First-principles data

| Formula | Space group | Theory | Result | experimental value |
|---|---|---|---|---|
| Ta2Se | #12 | DFT (r2SCAN) | energy above hull 47 meV/atom; cohesive energy 6.63 eV/atom; states at Fermi level 0.50 per eV per atom; unenhanced Sommerfeld coefficient 3.51 mJ/(mol K²); density 13.2 g/cm³; formation energy with spin-orbit coupling -0.490 eV/atom | Ta2Se (P4/nmm): Sommerfeld coefficient = 12.39 mJ/(mol K²) (from the low-temperature heat capacity, on a polycrystal) |
| ZrNi15Sn4 | P4/mmm | DFT (r2SCAN) | energy above hull 10 meV/atom; cohesive energy 4.61 eV/atom; states at Fermi level 0.42 per eV per atom; unenhanced Sommerfeld coefficient 20.0 mJ/(mol K²); density 9.54 g/cm³; formation energy with spin-orbit coupling -0.188 eV/atom | - |
| Mg2Pd2Si | #15 | DFT (r2SCAN) | energy above hull 32 meV/atom; cohesive energy 3.87 eV/atom; states at Fermi level 0.31 per eV per atom; unenhanced Sommerfeld coefficient 3.70 mJ/(mol K²); density 5.74 g/cm³ | - |
| Zr6GaC4 | #63 | DFT (r2SCAN) | energy above hull 0.0 meV/atom; cohesive energy 7.05 eV/atom; states at Fermi level 0.31 per eV per atom; unenhanced Sommerfeld coefficient 8.0 mJ/(mol K²); density 6.59 g/cm³ | - |
| Sr2Au7Ga12 | #147 | DFT (r2SCAN) | energy above hull 45 meV/atom; cohesive energy 3.30 eV/atom; states at Fermi level 0.33 per eV per atom; unenhanced Sommerfeld coefficient 16.6 mJ/(mol K²); density 9.67 g/cm³; formation energy with spin-orbit coupling -0.390 eV/atom | - |
| CaLa2MgFe | #123 | DFT (r2SCAN) | energy above hull 224 meV/atom; cohesive energy 3.10 eV/atom; states at Fermi level 0.63 per eV per atom; unenhanced Sommerfeld coefficient 7.35 mJ/(mol K²); density 4.24 g/cm³ | - |
| CaLa5Ga3 | #193 | DFT (r2SCAN) | energy above hull 38 meV/atom; cohesive energy 3.83 eV/atom; states at Fermi level 0.84 per eV per atom; unenhanced Sommerfeld coefficient 17.82 mJ/(mol K²); density 5.99 g/cm³ | - |
| La4CoGa12 | Im-3m | DFT (r2SCAN) | energy above hull 130 meV/atom; cohesive energy 3.73 eV/atom; states at Fermi level 0.41 per eV per atom; unenhanced Sommerfeld coefficient 16.5 mJ/(mol K²); density 6.95 g/cm³ | - |